Reported measurements

- Tl6TeO12 (R-3, hexagonal axes, 57 atoms per cell, diffraction): unit-cell volume (experimental) 759 Å³
- CdBiS2Cl (Pnma, Z = 4, 293 K, diffraction): unit-cell volume (experimental) 475.2 Å³